DFT results

Ba16AuZr3O24 [P-1]
functional: r²SCAN0
average volume per atom: 18.1 A^3/atom

Ce3PuO7 [Cmcm]
functional: r²SCAN+U
average volume per atom: 15.4 A^3/atom

TaNb6Au [Amm2]
functional: r2SCAN meta-GGA
average volume per atom: 17.9 A^3/atom

Gd2Pd2Cd [P4/mbm]
functional: r2SCAN meta-GGA
average volume per atom: 22.4 A^3/atom

PuSi3 [P4/mmm]
functional: r2SCAN meta-GGA
average volume per atom: 16.3 A^3/atom

CsCrP2S7 [C2]
functional: DFT (PBEsol)
average volume per atom: 25.1 A^3/atom
lab value: volume = 24.93 Å³/atom (290 K, diffraction)

Cu4AuAl [C2/m]
functional: r2SCAN meta-GGA
average volume per atom: 12.9 A^3/atom

Co8(IO3)(SO4)7F [Cm]
functional: r²SCAN+U
average volume per atom: 11.7 A^3/atom

BaCu2V2O8 [I-42d]
functional: r²SCAN+U
average volume per atom: 12.8 A^3/atom
lab value: volume = 12.72 Å³/atom (diffraction)

Hf3ZrN4 [Pm-3m]
functional: DFT (PBEsol)
average volume per atom: 11.4 A^3/atom

Ca2Be2As2S [R-3m]
functional: r²SCAN+rVV10
average volume per atom: 19.0 A^3/atom

Na2AgPbCl6 [R3]
functional: r²SCAN+rVV10
average volume per atom: 25.5 A^3/atom